compound  space group  theory  result  expt.
NaSr3Gd(PO4)3F  P-3  DFT-HSE06  calculated direct band gap 7.29 eV  -
Na4TlF5  C2/m, #12  DFT-HSE06  calculated direct band gap 3.98 eV; bandgap calculated with spin–orbit coupling (SOC) 3.76 eV; calculated spin-orbit-corrected direct band-gap energy 3.76 eV  -
Fr2LuAgBr6  Fm-3m  DFT-HSE06  calculated direct band gap 4.77 eV; bandgap calculated with spin–orbit coupling (SOC) 4.19 eV; calculated spin-orbit-corrected direct band-gap energy 4.64 eV  -
VCl2·2H2O  C2/m, #12  r²SCAN+U+rVV10  calculated direct band gap 3.07 eV  -
LiAcPu2N4  Cmcm, #63  DFT-HSE06  calculated direct band gap 0.50 eV  -
wolframite-type MgMoO4  -  r²SCAN+D3  calculated direct band gap 2.97 eV  MgMoO4 (C2/m): optical gap 4.97 eV (the energy at which the edge's Urbach tails converge, from 100 to 500 K, by optical absorption, on a single crystal)
K3Mo2Br9  P6_3/m, #176  r²SCAN+U+rVV10  calculated direct band gap 3.09 eV  -
SrCoSbO5  C2/c, #15  DFT-HSE06  calculated direct band gap 3.14 eV; bandgap calculated with spin–orbit coupling (SOC) 3.06 eV  -
K2CuAuBr6  I4/mmm, #139  DFT-HSE06  calculated direct band gap 0.69 eV; bandgap calculated with spin–orbit coupling (SOC) 0.64 eV; calculated spin-orbit-corrected direct band-gap energy 0.72 eV  -
C14H12Cl2N2  P2_1/c, #14  DFT-HSE06  calculated direct band gap 2.97 eV; bandgap calculated with spin–orbit coupling (SOC) 2.93 eV  -
CdInPS  R3m, #160  DFT-HSE06  calculated direct band gap 1.53 eV  -
Ca3CdSe4  P4/mmm, #123  r²SCAN+rVV10  calculated direct band gap 1.71 eV  -